WCoNi2 (I4/mmm)
functional: PBEsol+DMFT
electronic heat capacity coefficient: 7.412 mJ/(mol K²)

C54-TiSi2, under uniaxial strain of -1.2% in the [100] direction
functional: PBEsol+DMFT
electronic heat capacity coefficient: 2.919 mJ/(mol K²)
experiment: TiSi2 (Fddd): Sommerfeld coefficient 3.36 mJ/(mol K²) (from 1.6 to 22 K, from the heat capacity, on a single crystal)

CsVSe2 (cesium vanadium selenide) (C2/c)
functional: PBEsol+DMFT
electronic heat capacity coefficient: 61.60 mJ/(mol K²)

intermetallic WCo7Rh (Imm2)
functional: PBEsol+DMFT
electronic heat capacity coefficient: 78.732 mJ/(mol K²)

VMn2Si (vanadium manganese silicide) (P4/mmm), biaxial ε∥ = +3%, (001) plane
functional: PBEsol+DMFT
electronic heat capacity coefficient: 13.964 mJ/(mol K²)

CoZn2Al6 (P-62m)
functional: PBEsol+DMFT
electronic heat capacity coefficient: 9.216 mJ/(mol K²)

FeGe2 (iron germanide) (I4/mcm)
functional: PBEsol+DMFT
electronic heat capacity coefficient: 26.016 mJ/(mol K²)

intermetallic NiAuSn4 (P4/mmm), (101) surface plane, 11.2 Å thick film
functional: PBEsol+DMFT
electronic heat capacity coefficient: 6.960 mJ/(mol K²)

WC-type NbN (P-6m2), +3.6% shear strain between [11-20] and [0001]
functional: PBEsol+DMFT
electronic heat capacity coefficient: 0.268 mJ/(mol K²)
experiment: unstrained NbN (phase not stated): Sommerfeld coefficient 2.6 mJ/(mol K²) (low-temperature specific heat)

intermetallic WPtRu (P4/nmm)
functional: PBEsol+DMFT
electronic heat capacity coefficient: 4.491 mJ/(mol K²)

intermetallic RuPtAgAl (F-43m)
functional: PBEsol+DMFT
electronic heat capacity coefficient: 19.856 mJ/(mol K²)

PdSb2 (palladium antimonide) (Pnnm)
functional: PBEsol+DMFT
electronic heat capacity coefficient: 3.246 mJ/(mol K²)

Pb2AgCu3S4Se2 (P1)
functional: PBEsol+DMFT
electronic heat capacity coefficient: 20.95 mJ/(mol K²)

TiCo6Si5 (titanium cobalt silicide) (Cmmm), pressurized to 6 GPa
functional: PBEsol+DMFT
electronic heat capacity coefficient: 26.41 mJ/(mol K²)

Ca2CuF8 (calcium copper fluoride) (C2/m), biaxial ε∥ = +3%, (010) plane
functional: PBEsol+DMFT
electronic heat capacity coefficient: 46.51 mJ/(mol K²)

NiPt5Co2 (I4/mmm)
functional: PBEsol+DMFT
electronic heat capacity coefficient: 170.96 mJ/(mol K²)

Nb6AlGa (Pm-3)
functional: PBEsol+DMFT
electronic heat capacity coefficient: 34.632 mJ/(mol K²)

Pb2TiTaO6 (lead titanium tantalum oxide) (P4/mmm)
functional: PBEsol+DMFT
electronic heat capacity coefficient: 10.95 mJ/(mol K²)

intermetallic Ti3In (Pm-3n)
functional: PBEsol+DMFT
electronic heat capacity coefficient: 15.964 mJ/(mol K²)

intermetallic Al3NbMo4 (P4/mmm)
functional: PBEsol+DMFT
electronic heat capacity coefficient: 12.016 mJ/(mol K²)

intermetallic Ru13Ir3 (P4/mmm)
functional: PBEsol+DMFT
electronic heat capacity coefficient: 181.3 mJ/(mol K²)

intermetallic Co2AlGa2 (P-3m1)
functional: PBEsol+DMFT
electronic heat capacity coefficient: 15.440 mJ/(mol K²)

intermetallic PdInSn (R3m)
functional: PBEsol+DMFT
electronic heat capacity coefficient: 2.892 mJ/(mol K²)

MoVPt2Te8 (molybdenum vanadium platinum telluride) (P2)
functional: PBEsol+DMFT
electronic heat capacity coefficient: 17.51 mJ/(mol K²)

intermetallic VTaMoMn (P42/mmc)
functional: PBEsol+DMFT
electronic heat capacity coefficient: 6.652 mJ/(mol K²)

Mo2N (molybdenum nitride) (I41/amd)
functional: PBEsol+DMFT
electronic heat capacity coefficient: 5.778 mJ/(mol K²)

MgNiN (P4/mmm)
functional: PBEsol+DMFT
electronic heat capacity coefficient: 8.760 mJ/(mol K²)

intermetallic Zr2OsCo (R-3m), biaxial ε∥ = +3%, (110) plane
functional: PBEsol+DMFT
remark: not the ground state
electronic heat capacity coefficient: 19.052 mJ/(mol K²)

AlTi3C2 MAX phase
functional: PBEsol+DMFT
electronic heat capacity coefficient: 4.620 mJ/(mol K²)
experiment: Sommerfeld coefficient 4.5 mJ/(mol K²) (MAX phase, low-temperature heat capacity)

intermetallic NiIn2SnBi (P3m1)
functional: PBEsol+DMFT
electronic heat capacity coefficient: 6.430 mJ/(mol K²)

intermetallic ZrNiSn (P63mc)
functional: PBEsol+DMFT
electronic heat capacity coefficient: 1.782 mJ/(mol K²)

intermetallic Hf2MnRh (P4/mmm), (110) surface plane, 4.5 Å thick film
functional: PBEsol+DMFT
electronic heat capacity coefficient: 45.64 mJ/(mol K²)